Simulation summary

CaWB$_4$ in P6/mmm, No. 191
functional: r²SCAN
zz component of the B electric-field-gradient tensor in its principal axis system: 0.34 ×10²¹ V/m²
η of the EFG at B: 0.00
magnitude of the B quadrupole coupling constant: 0.332 MHz
highest-frequency B NQR line: 0.166 MHz

Y$_3$VO$_6$ in R-3, No. 148
functional: r2SCAN+U
zz component of the Y electric-field-gradient tensor in its principal axis system: -6.41 ×10²¹ V/m²
η of the EFG at Y: 0.36

Li$_6$ZnO$_4$ in P4$_2$/nmc, No. 137
functional: r²SCAN
zz component of the Zn electric-field-gradient tensor in its principal axis system: 3.17 ×10²¹ V/m²
η of the EFG at Zn: 0.00
magnitude of the Zn quadrupole coupling constant: 9.34 MHz
highest-frequency Zn NQR line: 2.80 MHz
zz component of the O electric-field-gradient tensor in its principal axis system: 3.46 ×10²¹ V/m²
η of the EFG at O: 0.15

Ca$_2$Pd$_6$SiP in Pmmn, No. 59
functional: r²SCAN
zz component of the Ca electric-field-gradient tensor in its principal axis system: 0.28 ×10²¹ V/m²
η of the EFG at Ca: 0.48
magnitude of the Ca quadrupole coupling constant: 0.272 MHz
highest-frequency Ca NQR line: 0.057 MHz
zz component of the Si electric-field-gradient tensor in its principal axis system: -4.68 ×10²¹ V/m²
η of the EFG at Si: 0.08

RaPb$_3$Se$_4$ in Cmmm, No. 65
functional: r2SCAN+rVV10
zz component of the Ra electric-field-gradient tensor in its principal axis system: 5.01 ×10²¹ V/m²
η of the EFG at Ra: 0.84

Fr6Br3Cl2 in C2/m
functional: r2SCAN+rVV10
zz component of the Cl electric-field-gradient tensor in its principal axis system: -0.02 ×10²¹ V/m²

KYS$_2$ in R-3m, No. 166
functional: r2SCAN+rVV10
zz component of the S electric-field-gradient tensor in its principal axis system: -0.071 ×10²¹ V/m²
η of the EFG at S: 0.00
magnitude of the S quadrupole coupling constant: 0.119 MHz
highest-frequency S NQR line: 0.060 MHz

thulium silver telluride (TmAgTe2) in P-42_1m
functional: r2SCAN+rVV10
zz component of the Ag electric-field-gradient tensor in its principal axis system: 4.48 ×10²¹ V/m²
η of the EFG at Ag: 0.00
zz component of the Te electric-field-gradient tensor in its principal axis system: 11.2 ×10²¹ V/m²
η of the EFG at Te: 0.93

CsEuCr$_2$O$_8$ in P-3m1, No. 164
functional: r²SCAN
zz component of the Cs electric-field-gradient tensor in its principal axis system: -3.17 ×10²¹ V/m²
η of the EFG at Cs: 0.00
magnitude of the Cs quadrupole coupling constant: 0.263 MHz
highest-frequency Cs NQR line: 0.056 MHz
zz component of the Cr electric-field-gradient tensor in its principal axis system: -0.30 ×10²¹ V/m²
η of the EFG at Cr: 0.00

K$_3$TlIn$_2$I$_6$ in C2/m, No. 12
functional: r2SCAN+rVV10
zz component of the Tl electric-field-gradient tensor in its principal axis system: -0.194 ×10²¹ V/m²
η of the EFG at Tl: 0.17
zz component of the In electric-field-gradient tensor in its principal axis system: -0.056 ×10²¹ V/m²
η of the EFG at In: 0.20
magnitude of the In quadrupole coupling constant: 1.04 MHz
highest-frequency In NQR line: 0.173 MHz

ScZr$_4$In$_5$ in P4/mmm, No. 123
functional: r²SCAN
zz component of the Sc electric-field-gradient tensor in its principal axis system: 1.05 ×10²¹ V/m²
η of the EFG at Sc: 0.00
magnitude of the Sc quadrupole coupling constant: 5.59 MHz
highest-frequency Sc NQR line: 1.20 MHz

RbUBS$_4$ in P2$_1$/m, No. 11
functional: r²SCAN
zz component of the Rb electric-field-gradient tensor in its principal axis system: 3.63 ×10²¹ V/m²
η of the EFG at Rb: 0.31
magnitude of the Rb quadrupole coupling constant: 11.7 MHz
highest-frequency Rb NQR line: 5.96 MHz
zz component of the B electric-field-gradient tensor in its principal axis system: 0.24 ×10²¹ V/m²
η of the EFG at B: 0.29

Sr$_4$Ti$_3$MoO$_{12}$ in C2/m, No. 12
functional: r2SCAN+U
zz component of the Mo electric-field-gradient tensor in its principal axis system: -10.7 ×10²¹ V/m²
η of the EFG at Mo: 0.00
magnitude of the Mo quadrupole coupling constant: 5.71 MHz
highest-frequency Mo NQR line: 1.71 MHz

Ca$_2$LaMgN in P4/mmm, No. 123
functional: r2SCAN+rVV10
zz component of the Ca electric-field-gradient tensor in its principal axis system: -5.86 ×10²¹ V/m²
η of the EFG at Ca: 0.14
magnitude of the Ca quadrupole coupling constant: 5.79 MHz
highest-frequency Ca NQR line: 1.24 MHz
zz component of the La electric-field-gradient tensor in its principal axis system: -37.2 ×10²¹ V/m²
η of the EFG at La: 0.00

Ba$_3$Ca$_2$Au$_2$ in C2/m, No. 12
functional: r²SCAN
zz component of the Ca electric-field-gradient tensor in its principal axis system: 1.80 ×10²¹ V/m²
η of the EFG at Ca: 0.43
magnitude of the Ca quadrupole coupling constant: 1.77 MHz
highest-frequency Ca NQR line: 0.373 MHz

Am$_2$Hf$_2$O$_7$ pyrochlore
functional: r²SCAN
zz component of the Hf electric-field-gradient tensor in its principal axis system: 31.9 ×10²¹ V/m²
η of the EFG at Hf: 0.00
magnitude of the Hf quadrupole coupling constant: 2599 MHz
highest-frequency Hf NQR line: 557 MHz

La$_2$Pd$_2$Cu$_3$ in C2/m, No. 12
functional: r²SCAN
zz component of the La electric-field-gradient tensor in its principal axis system: -7.13 ×10²¹ V/m²
η of the EFG at La: 0.19
magnitude of the La quadrupole coupling constant: 35.5 MHz
highest-frequency La NQR line: 7.59 MHz
zz component of the Pd electric-field-gradient tensor in its principal axis system: 12.3 ×10²¹ V/m²
η of the EFG at Pd: 0.27

Cs$_3$RuBr$_7$ in P4/mbm, No. 127
functional: r2SCAN+rVV10
zz component of the Ru electric-field-gradient tensor in its principal axis system: 21.6 ×10²¹ V/m²
η of the EFG at Ru: 0.07
magnitude of the Ru quadrupole coupling constant: 240 MHz
highest-frequency Ru NQR line: 71.9 MHz

MoFeIr$_6$ in P4/mmm, No. 123
functional: r²SCAN
zz component of the Fe electric-field-gradient tensor in its principal axis system: 0.36 ×10²¹ V/m²

SrAg$_2$SiSe$_2$S$_2$ in C2, No. 5
functional: r²SCAN
zz component of the Ag electric-field-gradient tensor in its principal axis system: -11.6 ×10²¹ V/m²
η of the EFG at Ag: 0.88
zz component of the Sr electric-field-gradient tensor in its principal axis system: -3.44 ×10²¹ V/m²
η of the EFG at Sr: 0.21
magnitude of the Sr quadrupole coupling constant: 25.3 MHz
highest-frequency Sr NQR line: 4.21 MHz

AgCuF$_5$ in C2/m, No. 12
functional: r2SCAN+U+rVV10
zz component of the Ag electric-field-gradient tensor in its principal axis system: -11.0 ×10²¹ V/m²
η of the EFG at Ag: 0.27

CaY2S4 in Pnma
functional: r²SCAN
zz component of the Ca electric-field-gradient tensor in its principal axis system: 0.68 ×10²¹ V/m²
η of the EFG at Ca: 0.63
magnitude of the Ca quadrupole coupling constant: 0.672 MHz
highest-frequency Ca NQR line: 0.138 MHz

C$_{24}$H$_{32}$Cl$_4$N$_8$O$_2$Pt in P-1, No. 2
functional: r2SCAN+rVV10
zz component of the O electric-field-gradient tensor in its principal axis system: 17.5 ×10²¹ V/m²
η of the EFG at O: 0.59
magnitude of the O quadrupole coupling constant: 10.8 MHz
highest-frequency O NQR line: 3.07 MHz

calcium magnesium disilicate (CaMgSi$_2$O$_6$) in C2/c, No. 15
functional: r²SCAN
zz component of the Ca electric-field-gradient tensor in its principal axis system: 2.96 ×10²¹ V/m²
η of the EFG at Ca: 0.26
magnitude of the Ca quadrupole coupling constant: 2.92 MHz
highest-frequency Ca NQR line: 0.621 MHz
zz component of the Mg electric-field-gradient tensor in its principal axis system: -3.72 ×10²¹ V/m²
η of the EFG at Mg: 0.16
experiment: field gradient asymmetry = 0.75 (for Mg, by magic-angle-spinning NMR, on a powder)